Calculated properties

* CaC2-type strontium acetylide, +2% uniaxial deformation along [110], cell otherwise fixed: PBE0@PBE calculated lowest direct band-gap energy E$_{dir}$ 4.526 eV
* CuYTe$_{2}$ in P3m1: HSE06 net magnetic moment μ 0.0 μB/atom
* Cr3O8 in P-1: r2SCAN+U mass per unit volume 3.13 g/cm³, energy above the convex hull of competing phases 65 meV per atom
* GaPd$_{2}$Pa in Pnma: r2SCAN ΔE$_{f}$ -0.7 eV/atom
* NbNi6Al in P63/mmc: r2SCAN, from the Fermi surface ⟨ω$_{p}$⟩ 2.50 eV
* delafossite silver indium oxide in R-3m, +2.4% equibiaxial strain in (0001): PBEsol calculated band gap 0.2 eV [experimental value: AgInO2 (R-3m): optical gap 2.1 eV (from a Tauc plot, at an unstated temperature, by diffuse reflectance, on a powder)]
* calcium manganese diphosphate in P-1: r2SCAN+U net magnetic moment μ 0.0 μB/atom
* Cd2ZnGe in F-43m: r2SCAN min. optical phonon freq. at Γ (imag. as negative) 32.35 cm^-1
* In$_{2}$Mg$_{2}$Ba$_{4}$Si$_{3}$Ge in Fmm2: PBEsol average DOS within approximately ±0.4 eV of the Fermi level 0.487 states/eV per atom
* Co$_{2}$Pd$_{4}$Si$_{3}$ in Amm2: LDA net magnetic moment μ 0.0 μB/atom
* thallous iodide in Cmcm, 2D slab, 2-layer slab: LDA cleavage energy E$_{cl}$ 0.4 J m-2
* CdLu$_{2}$S$_{4}$ thiospinel: r2SCAN ΔE$_{f}$ -1.9 eV/atom